{"formula": "Tc (hexagonal, P63/mmc, 2 atoms per cell)", "source": "experimental", "unit-cell volume": "28.45 Å³, or 14.22 Å³ per atom"}
{"formula": "CoPtF6 (R-3, hexagonal axes, Z = 3, diffraction)", "source": "experimental", "unit-cell volume": "299 Å³, or 12.46 Å³ per atom"}
{"formula": "Na4B2O5 (C2/c, Z = 4, diffraction)", "source": "experimental", "unit-cell volume": "502.5 Å³, or 11.42 Å³ per atom"}
{"formula": "Ba3MgTa2O9 (1:2 ordered hexagonal perovskite, P-3m1, 15 atoms per cell)", "source": "experimental", "unit-cell volume": "204.8 Å³, or 13.65 Å³ per atom"}
{"formula": "KNO3 (R3m, hexagonal axes, 15 atoms per cell, 398 K)", "source": "experimental", "unit-cell volume": "234.9 Å³, or 15.66 Å³ per atom"}
{"formula": "NbTe4 (tetragonal, P4/mcc, Z = 2, subcell of a 2a x 2b x 3c supercell)", "source": "experimental", "unit-cell volume": "287.9 Å³, or 28.79 Å³ per atom"}
{"formula": "LiPb (B2, Pm-3m, Z = 1)", "source": "experimental", "unit-cell volume": "45.16 Å³, or 22.58 Å³ per atom"}
{"formula": "PbBi4Te7 (kochkarite, P-3m1, Z = 1)", "source": "experimental", "unit-cell volume": "405.3 Å³, or 33.78 Å³ per atom"}